Simulation summary

Ba2Zn2P2O (C2/m, No. 12) by r²SCAN → V/N 21.5 Å³/atom
LaY2Pd9 (R-3m, No. 166) by r²SCAN → V/N 18.5 Å³/atom
Li4Ge3SiO10 (P1, No. 1) by r²SCAN → V/N 12.4 Å³/atom
CoNi3Si8 (Cmmm, No. 65) by PET-OMat-S (machine-learned potential) → V/N 13.1 Å³/atom
Hg4ZnS5 (R3m) by r²SCAN → V/N 24.7 Å³/atom
cubic SrTiO3 (Pm-3m, No. 221) by DFT-LDA → V/N 11.5 Å³/atom [experimental value: volume = 11.85 Å³/atom (diffraction)]
Ir4Al8B (I4_1/acd, No. 142) by r²SCAN → V/N 14.7 Å³/atom
K3PS4 (Pnma, No. 62) by r²SCAN → V/N 27.2 Å³/atom [experimental value: volume = 26.93 Å³/atom (diffraction)]
ScAg2Ga (P4/mmm) by r²SCAN → V/N 18.5 Å³/atom
TiPd2In (P4/mmm, No. 123) by r²SCAN → V/N 16.7 Å³/atom
MgCd2HgSe4 (I-42m), -1.2% biaxial strain in the (001) plane by HSE → V/N 28.2 Å³/atom
Ga3Al3P2As4 (P3m1, No. 156) by optPBE-vdW → V/N 22.9 Å³/atom
Sc3Sn (Pm-3m) by r²SCAN → V/N 23.0 Å³/atom
Sc4AsS3 (I4/mmm) by SCAN+rVV10 → V/N 18.3 Å³/atom
Ta2NbIr (Fm-3m) by GGA-PBEsol → V/N 16.4 Å³/atom
KHg2AlBr4 (P1, No. 1) by r²SCAN+rVV10 → V/N 33.6 Å³/atom
In3GaAs3Bi (Cm, No. 8) by r²SCAN → V/N 29.3 Å³/atom
K3Cr(O2)4 (I-42m, No. 121) by r²SCAN → V/N 14.1 Å³/atom [experimental value: volume = 14.14 Å³/atom (173 K, diffraction)]
NiGaGe2O6 (R3, No. 146) by CHGNet 0.3.0 (machine-learned potential) → V/N 10.5 Å³/atom
AuAlTe2 (I-42d) by PET-OMat-S (machine-learned potential) → V/N 30.9 Å³/atom
LiBSe2 (I-42d, No. 122) by MACE-MPA-0 (machine-learned potential) → V/N 18.1 Å³/atom
zircon-type LuVO4 (I4_1/amd, No. 141) by B3LYP+SOC → V/N 13.1 Å³/atom [experimental value: volume = 12.80 Å³/atom (298 K, diffraction)]
GeO2 (C2/c) by HSE → V/N 13.4 Å³/atom [experimental value: GeO2 (P42/mnm): volume = 9.26 Å³/atom (diffraction)]
NiPdCuSn (F-43m, No. 216) by r²SCAN → V/N 14.3 Å³/atom
KLi2As (Pmmn, No. 59) by r²SCAN → V/N 23.3 Å³/atom
Ti3CuZn2 (P4/mmm) by r²SCAN → V/N 15.0 Å³/atom
InIr5 (P-3m1, No. 164) by MACE-MPA-0 (machine-learned potential) → V/N 15.1 Å³/atom
InTaO4 (Cmmm, No. 65), +1% axial strain in the [100] direction by PET-OMat-S (machine-learned potential) → V/N 12.9 Å³/atom [experimental value: unstrained InTaO4 (P2/c): volume = 11.98 Å³/atom (diffraction)]
Zn3P2S8 (P-4n2, No. 118) by r²SCAN-L → V/N 21.4 Å³/atom [experimental value: volume = 21.31 Å³/atom (diffraction)]
Ag3CuSe2 (R32), -0.5% biaxial strain in the (11-20) plane by r²SCAN+SOC → V/N 21.1 Å³/atom
LaPtGe (Imm2, No. 44) by r²SCAN → V/N 21.8 Å³/atom
tungstenite (WS2) (P6_3/mmc, No. 194) by MACE-MPA-0+D3(BJ) (machine-learned potential) → V/N 17.9 Å³/atom [experimental value: volume = 17.68 Å³/atom (diffraction)]